DFT results

formula, symmetry, case, theory, volume [Å³ per atom], expt.
CCl4, P-43m, -, optB86b-vdW, 27.8, -
Si3PH6, I213, -, r²SCAN, 45.2, -
Er2LuHg6, P-3m1, -, r²SCAN, 23.4, -
paraelectric LiNbO3, R-3c, at 6 GPa, GGA-PBEsol, 10.2, LiNbO3 (R-3c) at ambient pressure: volume 10.29 Å³/atom (diffraction)
LiMg2In2, C2/m, -, r²SCAN, 21.8, -
PtN4Cl4, I4/m, -, r2SCAN+D4, 25.3, -
CsPbSn4, P6/mmm, -, r2SCAN+rVV10, 33.8, -
Sc3GaGe, Cmmm, -, r²SCAN, 20.3, -
Sc2BrCl2, C2/m, -, r2SCAN+rVV10, 23.3, -
BaCu2S2, I4/mmm, -, r²SCAN, 19.1, BaCu2S2 (Pnma): volume 19.51 Å³/atom (diffraction)
Sb3AlP4, P-4m2, -, GGA-PBEsol, 25.3, -
Cu, Fm-3m, 1.5 GPa, GGA-PBEsol, 11.3, Cu (Fm-3m) at ambient pressure: volume 11.81 Å³/atom (diffraction)
BeCdSSe, P3m1, -, MACE-MPA-0 (machine-learned potential), 21.5, -
Rb2RhH5, P4/mmm, -, r²SCAN, 17.3, -
TiRu2Al, P4/mmm, -, SevenNet-0 (machine-learned potential), 14.0, -
hexagonal Ge2Sb2Te5, -, -, r2SCAN+D4, 30.7, -
delafossite CuAlO2, R-3m, biaxially strained by -2% in the (0001) plane, LDA, 9.3, unstrained CuAlO2 (R-3m): volume 10.04 Å³/atom (diffraction)
Li2CaTeI2, R3m, -, r2SCAN+rVV10, 32.3, -
ordered GaP0.25As0.75, P-43m, -, PET-OMAD-S (machine-learned potential), 22.0, -
La3AlCl2, P4/mmm, -, r2SCAN+rVV10, 35.6, -
GaSbO4, P21/c, -, r2SCAN+rVV10, 10.7, -
Lu2PuB2, P-6m2, -, GGA-PBE, 17.6, -
KYbAu2Sb2, P-3m1, -, r2SCAN+rVV10, 27.7, -
UPtAl, P-62m, -, r²SCAN, 19.9, -
NiAg2Al, F-43m, -, r²SCAN, 14.7, -
TlVI4, P-1, -, r2SCAN+U+rVV10, 36.3, -
Zr3Ni3Sb4, I-43d, -, r²SCAN, 18.8, "volume 18.60 Å³/atom (295 K, diffraction)"
YC, C2/m, -, r2SCAN+rVV10, 19.5, -
Gd2Ru5B4, Fmmm, -, r²SCAN, 13.8, -
Ce3Si5P, P-62m, -, GGA-PBE, 19.6, -
hcp Mg, P63/mmc, -, GGA-PBE, 22.9, volume 23.79 Å³/atom (diffraction)
Zr2B2S, P63/mmc, -, r2SCAN+rVV10, 13.1, -